First-principles data

L10 CuAu (space group P4/mmm), (100) surface by r²SCAN => work function 4.67 eV
ZnGaAsS (space group #160), +0.75% (0001) biaxial strain by DFT-LDA => theoretical Eg (direct) 0.891 eV
Tl₃Ca₂UTe₆ (space group #12) by r²SCAN+rVV10 => elastic modulus c44 25.0 GPa, elastic modulus c55 25.6 GPa, elastic modulus c66 17.6 GPa, elastic modulus c15 -10.0 GPa, elastic modulus c25 10.5 GPa, elastic modulus c35 0.6 GPa
LiZnF₃ (space group #161) by r²SCAN => average Bader volume of Li 2.9 Å³, average Bader volume of Zn 8.6 Å³, average Bader volume of F 13.2 Å³
molybdenum digermanide (MoGe₂) (space group #180) by PET-OMAD-S (machine-learned potential) => shear modulus (VRH average) 107.4 GPa, Hill-averaged Young's modulus 266.9 GPa, second-order elastic constant C11 303.5 GPa, second-order elastic constant C12 78.64 GPa, second-order elastic constant C13 116.0 GPa, second-order elastic constant C33 334.6 GPa
La₅Rh₂Pd₂ (space group #64) by r²SCAN => principal EFG component Vzz at the Rh site -5.89 ×10²¹ V/m², electric field gradient asymmetry η at the rhodium nucleus 0.36, principal EFG component Vzz at the Pd site -4.52 ×10²¹ V/m², electric field gradient asymmetry η at the palladium nucleus 0.08, absolute value of eQV_zz/h at the palladium nucleus 72.1 MHz, highest-frequency Pd NQR line 21.6 MHz
CaCu5-type LaCo5 (space group P6/mmm) by revTPSS => volume 13.9 Å3/atom [expt.: volume = 14.96 Å³/atom (diffraction)]
Y₂GeS (space group #141) by r²SCAN => bare Drude plasma energy 1.97 eV, lowest bulk plasmon energy 16.63 eV, total solar absorptance of an opaque surface 60 %, visible transmittance T_vis at a film thickness of 10 nm 42 %, spectral extent of optical hyperbolicity 0.00 eV, avg. Im ε_inter for λ from 800 to 2500 nm 15
Mg₂Ni₃As (space group #194) by r²SCAN => Drude plasma energy ħΩ_p 2.75 eV, RMS Fermi velocity 3.39 ×10⁵ m/s, ρλ 24.1 ×10⁻¹⁶ Ω m², lowest plasma frequency ωp 2.27 eV, maximum plasma frequency 3.53 eV, resistivity × MFP along the best axis 15.7 ×10⁻¹⁶ Ω m²
antiperovskite Gd₃AlC by GGA-PBEsol => unit-cell parameter a 4.873 angstrom, density ρ 7.331 g cm⁻³, mean nearest-neighbour distance 2.638 angstrom, shortest center-to-vertex distance in the Gd coordination polyhedron 2.436 angstrom, longest Gd–neighbour distance in the first coordination sphere 2.436 angstrom
Nb₂AlC(0001)/Ag₂ZnSnS₄(001) by r²SCAN+rVV10 with HSE06 band edges (remark: this method failed a lab check: a barrier's change between two metals on one substrate) => electron injection barrier 0.04 eV, hole injection barrier 1.29 eV
Sc₆Pt₂C (space group #14) by r²SCAN => principal EFG component Vzz at the C site 0.23 ×10²¹ V/m², electric field gradient asymmetry η at the carbon nucleus 0.88
AgZn₂AlSe₄ (space group #121), Al vacancy (V(Al)) by HSE (remark: further charges may be stable) => trap level Et − Ev (2−/3−) 1.73 eV, trap depth Ec − Et (2−/3−) 0.48 eV
Ba₂MgPt₂ (space group #72) by r²SCAN => mean net atomic charge of Ba from Bader analysis 1.20 e, mean net atomic charge of Mg from Bader analysis 1.48 e, mean net atomic charge of Pt from Bader analysis -1.94 e
Y₄AuSe₂S (space group #10) by r²SCAN => elastic modulus c11 121 GPa, elastic modulus c12 42.7 GPa, elastic modulus c13 57.0 GPa, elastic modulus c22 132 GPa, elastic modulus c23 62.0 GPa, elastic modulus c33 110 GPa
MgGa₂SiN₄ (space group #121) by HSE => formation energy per atom -0.88 eV atom⁻¹
B19 VPt (space group #51), +4.5% uniaxial deformation along [001] by GGA-PBEsol => softest optical mode frequency at q = 0 (negative if unstable) 91.27 1/cm
Be₂PN₃ (space group #36), substitutional Cu on the Be site (Cu(Be)) by r²SCAN with HSE06 band edges => number of unpaired electrons in the +2 charge state 1, number of unpaired electrons in the +1 charge state 2, number of unpaired electrons in the 0 charge state 1, number of unpaired electrons in the -1 charge state 0.00
Y₄Hf₃ZrSb₄ (space group #12) by GGA-PBEsol => bulk elastic modulus 89 GPa
Mn₂Mo₃O₈ (space group #186) by HSE => theoretical Eg^dir 2.68 eV
perovskite copper selenite (space group #62), at a temperature of 600 K by r²SCAN => frequency below which phonons contribute 50% of κL in 100 nm grains 66 1/cm, frequency below which phonons contribute 90% of κL in 100 nm grains 210 1/cm
TlKF2 (space group R-3m) by r²SCAN => softest optical mode frequency at q = 0 (negative if unstable) 43.03 1/cm
HfZrP₂ (space group #186) by r²SCAN => N(EF) with SOC 0.29 per eV per atom, spin-orbit-corrected cohesive energy E_coh 6.09 eV atom⁻¹
MgCuP (space group #62), substitutional Zn on the Cu site (Zn(Cu)) by HSE (remark: further charges may be stable) => trap level Et − Ev (+/0) 0.49 eV, trap depth Ec − Et (+/0) 0.00 eV
ScAs/AlP(001) contact by r²SCAN => interfacial energy γ 1.12 J/m2
TiVF6 (space group R-3) by r²SCAN+SOC => orbital moment per Ti atom (M ∥ c) -0.006 Bohr magnetons, orbital moment per V atom (M ∥ c) -0.030 Bohr magnetons, orbital moment μL of Ti for spins parallel to the a axis -0.007 Bohr magnetons, orbital moment μL of V for spins parallel to the a axis -0.031 Bohr magnetons
Zn2Pt3O8 (space group C2/m) by r²SCAN => magnetic moment per atom 0.00 μB per atom
NaC₂N₃ (space group #14) by HSE => theoretical E_gap 4.79 eV
CrSnS₃ (space group #148) by r²SCAN+rVV10 => mean net atomic charge of Cr from Bader analysis 1.41 e, mean net atomic charge of Sn from Bader analysis 1.35 e, mean net atomic charge of S from Bader analysis -0.92 e
AgTe₂Se (space group #160) by r²SCAN+rVV10 => DOS at EF 0.66 per eV per atom
Mg2Si (space group P63/mmc) by GGA-PBEsol => DOS near EF (about ±0.2 eV) 0.406 states/eV per atom, direction-averaged Drude plasma frequency 7.788 eV, Drude ħω_p (ab-plane component) 8.232 eV, ħω_p,c 6.814 eV, ρ × λ (directional average) 9.277 10⁻¹⁶ Ω m², basal-plane resistivity scaling figure of merit (ρ0λ) 8.653 10⁻¹⁶ Ω m²
bismuth thiophosphate (BiPS₄) (space group #73), (101) face, top layer BiS₄, then S by r²SCAN+rVV10 => theoretical band gap at the surface 1.78 eV